DFT results

- Hf2ZrNi4Sb4 (I-42m): r²SCAN with spin–orbit coupling (remark: The undoped crystal's own electrons and holes change the coefficient by 10 μV/K or more up to 10¹⁸ per cm³ at 600 K and up to 10¹⁹ at 900 K, and the second set's often at heavier doping and lower temperature too. Those values, of which some even have their sign reversed, hang on the gap, and on giving electrons and holes the same relaxation time. HSE06 gives these bands a gap of 0.87 eV) intrinsic S_aa(600 K) 152 uV/K, intrinsic S_aa(900 K) -19 uV/K, undoped c-axis Seebeck coefficient at 600 K -414 uV/K, undoped c-axis Seebeck coefficient at 900 K -285 uV/K
- amorphous Si27Se73: r²SCAN+rVV10 (remark: a learned potential made the glass; this method failed its lab check; its conductivities tend to be low) k_AF (T = 300 K) 0.135 W/m·K, D_th at 300 K 0.116 mm²/s
- TaSb2 (20-1) [C2/m] on Fe4N (100) [Pm-3m]: r²SCAN+rVV10 work of separation 2.77 J m⁻², shortest nearest-neighbor distance across the interface 2.51 angstrom, contact potential difference Φ(TaSb2) − Φ(Fe4N) 0.651 eV
- RbCoH3 (P63/mmc): DFT-r2SCAN average Bader volume of Rb 28.2 Å^3, average Bader volume of Co 12.8 Å^3, average Bader volume of H 9.1 Å^3
- PbSe (111) [Fm-3m] on BaSe3 (100) [P-42_1m]: r²SCAN+rVV10 work of separation 0.503 J m⁻², shortest nearest-neighbor distance across the interface 2.44 angstrom, interface dipole potential step ΔV -1.13 eV
- melt-quenched amorphous Ge39Te61 (at.%): r²SCAN with HSE06's shift (remark: a learned potential made the glass) index of refraction at 1550 nm 4.636
- aragonite-type SrCO3: HSE06+D3 ΔE_f -2.4 eV atom⁻¹ [observed: formation enthalpy = -290.9 kcal/mol (298 K)]
- 3R-LaCuO2, -2.4% isotropic strain within the (0001) plane: DFT-HSE06 calculated band gap 4.0 eV
- AgCu2SbS4 (I-4): HSE06+D3 calculated lowest direct bandgap 0.85 eV, calculated electronic band gap E_g with SOC included 0.83 eV, crystallographic density D_x 5.00 g/cm^3, energy above the lowest-energy combination of other phases 24 meV per atom
- Pd3Ni3Ag2AuGa6 (R3): TM calculated band gap 0.0 eV
- BaCu4As2 (Cmmm), at 10 GPa: DFT-PBEsol (remark: without LO-TO splitting) highest phonon wavenumber at q = 0 (without LO–TO splitting) 288 cm^-1
- SrSnO3 (001) [Pnma] on Bi2Al4O9 (100) [Pbam]: r²SCAN+rVV10 work of separation 0.651 J m⁻², shortest nearest-neighbor distance across the interface 1.86 angstrom, interface dipole potential step ΔV 1.31 eV
- CaTiO3 (P2_1/c): r²SCAN shifted to the HSE06 gap long-wavelength limit of the optical refractive index n_∞ 1.97, optical dielectric constant 3.88, index of refraction at 589 nm 2.01, long-wavelength birefringence 0.037, optical birefringence at 589 nm 0.041, Abbe value 32 [observed: CaTiO3 (Pnma): electronic permittivity = 6 (square of refractive index); CaTiO3 (perovskite, Pnma): size of the birefringence = 0.017 (at 589 nm); CaTiO3 (perovskite, optically isometric): refractive index = 2.38 (at 589 nm, stabilised by a few per cent calcium aluminate in solid solution)]
- Ta4Mo (I4/m): OFR2 electronic density of states near the Fermi level (within about 0.2 eV) 1.045 states/eV per atom
- Ca3V2O8 (C2/c): r²SCAN+U magnetic moment per atom 0.0 μ_B/atom
- Co2HAsO6 (P1): r²SCAN+U ΔE_f -1.2 eV atom⁻¹
- BaGeSi3O9 (P-6c2), F-for-O substitution (F_O), 12l Wyckoff site, x = 0.1, y = 0.43, z = 0.11, chemical potential limit most favouring the defect: r²SCAN with HSE06 band edges defect formation energy of the +1 charge state for E_F at the valence band edge -2.01 eV, defect formation energy of the 0 charge state for E_F at the valence band edge 3.07 eV, defect formation energy of the -1 charge state for E_F at the valence band edge 7.47 eV
- VPd2Pt (P4/mmm), -1.6% isotropic strain within the (100) plane: rSCAN magnetic moment per atom 0.3 μ_B/atom
- Bi3InO7 (C2221), electrons: r²SCAN with spin–orbit coupling (remark: The undoped crystal's own electrons and holes change the coefficient by 10 μV/K or more up to 10¹⁹ per cm³ at 300 K, up to 10²⁰ at 600 K and up to 10²¹ at 900 K, and the second set's often at heavier doping and lower temperature too. Those values hang on the gap, and on giving electrons and holes the same relaxation time. r2SCAN usually makes a gap too narrow. HSE06 gives these bands a gap of 0.39 eV) thermoelectric power (TEP) at 900 K with doping of 1e+18 per cubic centimetre 0 uV/K, thermoelectric power (TEP) at 900 K with doping of 1e+19 per cubic centimetre -2 uV/K, thermoelectric power (TEP) at 900 K with doping of 1e+20 per cubic centimetre -27 uV/K, thermoelectric power (TEP) at 900 K with doping of 1e+21 per cubic centimetre -122 uV/K
- KBi2CuS4 (Cmc2_1): DFT-r2SCAN volume per atom 25 Å^3/atom [observed: volume = 24.71 Å³/atom (diffraction)]
- Ba2Se3 (Cmc2_1), neutral Se self-interstitial (Se_i), Se-rich case, periodic cell with 30 atoms: PET-OMAD-S (machine-learned potential) formation energy E_f -0.1 eV
- Ir2Rh2Cu (Cm), at 5 GPa: PET-OMAD-S (machine-learned potential) lowest zone-center optical phonon frequency (negative if imaginary) 155.1 cm^-1
- Pb4ZnS5 (I4): DFT-PBEsol ΔE_f -0.5 eV atom⁻¹
- CaCdP2O7 (P-1): DFT-r2SCAN formation energy relative to the convex hull 0.0 meV per atom, cohesion energy 5.29 eV atom⁻¹, crystallographic density D_x 4.05 g/cm^3